Calculated properties

formula  space group  system  theory  atomic volume [A^3/atom]  measured
NbSe2  No. 205  -  vdW-DF3-opt2  21.6  NbSe2 (P-6m2): volume 21.56 Å³/atom (diffraction)
Ni2AuCu3  No. 123  -  HISS  12.3  -
NiPt2Te4  No. 12  -  r²SCAN  22.5  -
Ga4N2PSb  No. 38  -  WC  17.5  -
Pd9AuBi2  No. 123  -  r²SCAN  16.6  -
Rb2TlSbO4  No. 44  -  r2SCAN+D3(BJ)-ATM  21.8  -
PbSn2Se2S  No. 42  -  r2SCAN+rVV10  26.7  -
Ti3RuAl2  No. 123  -  HSE06  15.2  -
LiYOSe  No. 129  -  r²SCAN  16.9  -
Zr4AlCdC2  No. 187  -  GGA-PBEsol  17.4  -
LuV0.5Mn0.5O3  Pnma  random alloy  r2SCAN+U  11.0  -
Na2BiSbSe4  P2/m  -  r²SCAN  26.4  -
SnPb3STe3  No. 156  -  GGA-PBEsol  38.8  -
Mg3AgIn2  No. 123  -  r²SCAN  21.2  -
ScYN2  No. 164  -  GGA-PBEsol  12.7  -
NaCdIrH6  No. 216  at 2.5 GPa  GGA-PBEsol  8.8  -